Calculated properties

Within r²SCAN, Tb4RhIn in F-43m is found to have an unscreened Drude ħω_p of 1.39 eV, a lowest plasmon energy of 12.56 eV, a solar absorptivity of the opaque material of 43 %, a T_lum (film thickness 10 nm) of 23 % and an average interband ε₂ between 800 and 2500 nm of 43. Experimentally, Bi12GeO20 (I23) has a shear modulus of 34.95 GPa (cubic, single crystal, 295 K, Hill average of single-crystal constants, adiabatic, resonance), a Young's modulus of 82 GPa, a Poisson's ratio of 0.216 (cubic, single crystal, 295 K, Hill average of single-crystal constants, adiabatic, resonance), a C11 of 128 GPa (single crystal, 300 K) and a C12 of 30.5 GPa (single crystal, constant electric field). Within HSE06+D3, Bi12GeO20 in I23 is found to have a modulus of elasticity in shear (isotropic) of 38.8 GPa, a polycrystalline Young's modulus E of 98.1 GPa, a ν_iso of 0.262, a second-order elastic constant C11 of 145 GPa, a second-order elastic constant C12 of 30.8 GPa and a second-order elastic constant C13 of 30.8 GPa. Within GW (G0W0@r2SCAN), Sr₂SnTe₃Se in Ama2 is found to have a theoretical bandgap energy of 2.5 eV. BaGeTe₂ in C2/c was studied in r2SCAN+rVV10, where its Vzz at the Ba nucleus equals 3.80 ×10²¹ V/m², its asymmetry parameter η of the Ba EFG tensor equals 0.95, its abs(CQ) for Ba equals 21.7 MHz, its highest ν_NQR(Ba) equals 12.4 MHz, its Vzz at the Ge nucleus equals 7.95 ×10²¹ V/m² and its asymmetry parameter η of the Ge EFG tensor equals 0.09. When Ca2CuO3 (Immm) is measured, the highest zone-centre phonon is 670 cm⁻¹ (powder, FTIR transmission). Within r²SCAN, Ca2CuO3 in Immm (remark: without LO-TO splitting) is found to have a top zone-centre optical mode of 668 cm^-1. Within r²SCAN, La4YSc3Se8 in R-3m is found to have an atomic volume of 25 Å³/atom. Within r²SCAN, Y₇Zn₃ in Amm2 is found to have an electron count per formula unit in the interstitial region of 0.24. PbSn₂Se₂Te in P3m1 was studied in BEEF-vdW (remark: doubtful: the cell may not be fully relaxed), where its theoretical bandgap energy equals 0.2 eV. VReS₄ in Pmma (temperature: 300) was studied in r2SCAN+rVV10, where its c-axis κ_lat at 300 K from first-principles Boltzmann transport (r²SCAN) equals 55.16 W/(m K). CuSI in C2/m was studied in r2SCAN+rVV10, where its electronic density of states N(EF) with SO coupling equals 0.46 per eV per atom. YAg₃Pd₄O₁₂ in Im3̄ was studied in r²SCAN, where its intraband plasma frequency equals 3.10 eV, its Fermi velocity vF (rms) equals 3.01 ×10⁵ m/s and its ρλ equals 15.9 ×10⁻¹⁶ Ω m². Within r²SCAN, MgNb2C in P63/mmc is found to have an intraband plasma frequency of 2.40 eV, a Fermi velocity vF (rms) of 3.28 ×10⁵ m/s, a ρλ of 32.1 ×10⁻¹⁶ Ω m², a ħω_p,min of 2.23 eV, a largest principal plasma frequency of 2.71 eV and a ρ × λ (best axis) of 27.1 ×10⁻¹⁶ Ω m². Within r2SCAN+rVV10 with HSE06 band edges, a Pr-on-W substitution (Pr_W) in WS₂ in P6̄m2 (Wyckoff position 1a at (0, 0, 0), chemical potentials most favourable to the defect) (remark: further charges may be stable) is found to have an energy of formation for net charge 0 with the electron chemical potential at the VBM of 6.09 eV and an energy of formation for net charge -1 with the electron chemical potential at the VBM of 6.38 eV. Within r2SCAN+rVV10, Nb₃SbTe₃ in P6₃/m is found to have a shear modulus of 41 GPa and a Young's modulus of 104 GPa. Ca₂ScTaO₆ in P4/mmm was studied in MACE-MPA-0 (machine-learned potential), where its lowest ω_opt(Γ) (< 0 if imaginary) equals -221.3 cm^-1. Within r2SCAN+rVV10, Ba₂Ca₂Rh in C2/m is found to have a shear modulus of 7.9 GPa, a Young's modulus of 19.9 GPa, a Poisson coefficient of 0.27, a volumetric mass density of 3.60 g/cm3, an inverse volume compressibility of 13.7 GPa and a universal anisotropy factor AU of 1.6. Fe₃SnS₂ in P6₃/mmc was studied in LDA (remark: without LO-TO splitting), where its top zone-centre optical mode equals 396 cm^-1. Within r2SCAN+D3(BJ), Cu₂ZnCdV₂O₈ in C2/m (remark: doubtful) is found to have an average electronic part of the relative permittivity of 6.157 and a mean long-wavelength refractive index of 2.481. Within r2SCAN+U, NaCo(CO₃)₂ in R3̄ is found to have an energy above the hull (EAH) of 0.0 meV atom⁻¹ and a volumetric mass density of 3.46 g/cm3. N-type conduction in Ga₄GeSb₂Te in I4̄2m was studied in r2SCAN + SOC (remark: The undoped crystal's own electrons and holes change the coefficient by 10 μV/K or more up to 10¹⁸ per cm³ at 600 K and up to 10¹⁹ at 900 K, and the second set's often at heavier doping and lower temperature too. Those values hang on the gap, and on giving electrons and holes the same relaxation time. r2SCAN usually makes a gap too narrow. HSE06 gives these bands a gap of 0.74 eV), where its Seebeck coefficient α for a doping density of 1e+18/cm³ at 900 K equals -204 μV K⁻¹, its Seebeck coefficient α for a doping density of 1e+19/cm³ at 900 K equals -289 μV K⁻¹ and its Seebeck coefficient α for a doping density of 1e+20/cm³ at 900 K equals -159 μV K⁻¹. SrCuMnSe₃ in P2₁/m was studied in HSE, where its theoretical bandgap energy equals 0.0 eV. Within r2SCAN+U, Li₂MgNiF₆ in R3 is found to have an n-type DOS effective mass of 21 m0, a conduction band effective density of states Nc at 300 K of 2.4e+21 per cm³, an energy offset of the next same-spin conduction band of 0.00 eV, an energy separation to the opposite-spin conduction band minimum of 1.22 eV, a mh* of 20 m0 and a hole DOS effective mass of 18 m0. In the lab, CaTiO3 (Pnma) shows a bulk modulus of 176 GPa. perovskite CaTiO₃ in Pnma was studied in r²SCAN, where its bulk modulus B equals 191 GPa. Within r²SCAN, LaAg₄Al in Cmmm is found to have an intraband plasma frequency of 4.79 eV, a Fermi velocity vF (rms) of 6.38 ×10⁵ m/s, a ρλ of 14.4 ×10⁻¹⁶ Ω m², a ħω_p,min of 4.11 eV, a largest principal plasma frequency of 5.22 eV and a ρ × λ (best axis) of 12.1 ×10⁻¹⁶ Ω m².